Simulation summary

formula & symmetry & case & theory & remark & result & experimental value \\
\hline
Ba(SCN)Cl & P21/m & - & DFT-HSE06 & - & computed band gap 5.3 eV & - \\
hexagonal MnOs3 & #187 & - & DFT-r2SCAN & - & density 18.59 g/cm³; cohesive energy 6.91 eV/atom; states at Fermi level 0.44 per eV per atom & - \\
Sn2Si3Ge5 & R3m & +6.75% shear strain between [010] and [001] & r2SCANh & - & computed band gap 0.0 eV & - \\
monoclinic Pb2(C2O4)Cl2 & #12 & - & DFT-r2SCAN & - & density 5.77 g/cm³; energy above competing phases 49 meV/atom; cohesive energy 4.82 eV/atom & - \\
B1 HfN & - & biaxial ε∥ = -2.4%, (110) plane & PET-OMAD-S (machine-learned potential) & - & energy relative to the unstrained cell 21.41 meV/atom; mean in-plane stress, positive in tension -13.02 GPa & - \\
MoRhAl2 & P4/mmm & - & DFT-r2SCAN & - & energy of formation -0.5 eV/atom & - \\
orthorhombic CuHgSeCl & #26 & - & DFT-HSE06 & - & computed least direct gap 1.83 eV & - \\
orthorhombic Li2Mo5Ni12 & #71 & - & DFT-r2SCAN & - & density 8.67 g/cm³; energy above competing phases 43 meV/atom; cohesive energy 4.59 eV/atom; states at Fermi level 0.70 per eV per atom & - \\
WSi & Pm-3m & - & optB88-vdW & - & density of states within about 0.2 eV of the Fermi level 1.076 states/eV per atom; mean Fermi velocity 4.526 10⁵ m/s & - \\
cubic RuSe2 & #205 & P = 4.5 GPa & DFT (LDA) & doubtful: the gap is so narrow that the bands may be crossed or inverted & computed band gap 0.1 eV & RuSe2 (Pa-3) at ambient pressure: band gap = 0.9 eV \\
LaH3 & Fm-3m & +1% uniaxial strain along [110], other dimensions held & MACE-MPA-0 (machine-learned potential) & - & lowest optical phonon at the zone centre (negative if imaginary) 352.5 cm⁻¹ & - \\
trigonal NiCuGa & #156 & constrained to the NiCuAl lattice & DFT-r2SCAN & - & resistivity times mean free path, ρλ (in the basal plane) 8.365 10⁻¹⁶ Ω m²; resistivity times mean free path, ρλ (along c) 8.737 10⁻¹⁶ Ω m² & - \\
AlH3 & R-3c & - & PET-OMAD-S (machine-learned potential) & - & bulk modulus 34 GPa & bulk modulus = 40 GPa (synchrotron powder XRD under pressure) \\
LiMgNiSi & F-43m & - & DFT-r2SCAN & - & energy of formation -0.3 eV/atom & - \\
monoclinic Tl2MgHfSe4 & #15 & - & r2SCAN+rVV10 & - & mean mass of the heavier carrier 0.82 mₑ & - \\
ZrTiO4 & Cmmm & - & GW (G0W0 from PBEsol) & - & computed band gap 3.5 eV & ZrTiO4 (alloy, Pbcn): band gap = 3.65 eV (diffuse reflectance at room temperature) \\
monoclinic Mo2ReS5Se & #8 & 2D sheet, 1 monolayer & PBE+D3(BJ) & - & cleavage energy 0.6 J/m2 & - \\
cubic HfNiGe & #216 & biaxial ε∥ = -3.6%, (001) plane & DFT-PBEsol & - & lowest optical phonon at the zone centre (negative if imaginary) 181.8 cm⁻¹; mean lattice thermal conductivity at 300 K 20.34 W/(m K); lattice thermal conductivity across the c axis at 300 K 21.66 W/(m K); lattice thermal conductivity along the c axis at 300 K 17.70 W/(m K); mean lattice thermal conductivity at 300 K with a single isotope of each element 21.12 W/(m K) & - \\
cubic KTaO3 & #221 & biaxially strained by -3.6% in the (001) plane, cell otherwise fixed & WC & doubtful & hole mass (harmonic mean over directions) 1.387 m_e & - \\
orthorhombic W3Pd2GeSi3 & #42 & - & DFT-PBE & - & mean distance from Pd to its 10 nearest neighbours 2.756 Å & - \\
orthorhombic Rb2Sn2O3 & #59 & - & r2SCAN+rVV10 & - & energy of formation -1.6 eV/atom & - \\
cubic antiperovskite Ca3NSb & - & +3.6% axial strain along [001] at fixed cross-section & DFT-PBEsol & - & mean distance to the nearest neighbour 2.617 Å; shortest distance from N to its first shell of neighbours 2.401 Å; longest distance from N to its first shell of neighbours 2.487 Å & - \\
rhombohedral ZnBi2SnO6 & #146 & Ti substituting for Bi (site 2 of 2), 1 in every 8 substituted & optB88-vdW & - & computed widest gap near the Fermi level 2.474 eV; computed gap between filled and empty levels 0.061 eV & - \\
trigonal Hf4Ti2C & #164 & - & DFT-r2SCAN & - & energy of formation -0.3 eV/atom & - \\
LaOs2Si2B & P4/mmm & - & DFT-r2SCAN & - & shear modulus 116 GPa; Young's modulus 288 GPa & - \\
monoclinic CaO2 & #15 & - & DFT-r2SCAN & - & density 3.15 g/cm³; energy above competing phases -2 meV/atom; cohesive energy 4.75 eV/atom & CaO2 (I4/mmm): density = 3.23 g/cm³ \\
rhombohedral Y2TeSeS & #160 & - & r2SCAN+rVV10 & - & computed band gap 1.0 eV & - \\
monoclinic Tl3GaF6 & #14 & - & DFT-PBE & - & density 6.85 g/cm³; energy above competing phases -17 meV/atom; cohesive energy 3.72 eV/atom & - \\
trigonal NaIrS2 & #164 & - & r2SCAN, of the electrons alone, at long wavelengths & - & birefringence 0.893; refractive index 2.918 & - \\
ScTiN2 & P4/nmm & 2 + 2 superlattice & DFT (LDA) & - & computed band gap 0.0 eV & - \\
cubic AlMo4S8 & #216 & - & DFT-r2SCAN & - & energy of formation -1.0 eV/atom & - \\
rhombohedral NaBiGa2O6 & #146 & - & DFT-r2SCAN & - & density 6.86 g/cm³; energy above competing phases 75 meV/atom; cohesive energy 4.22 eV/atom & - \\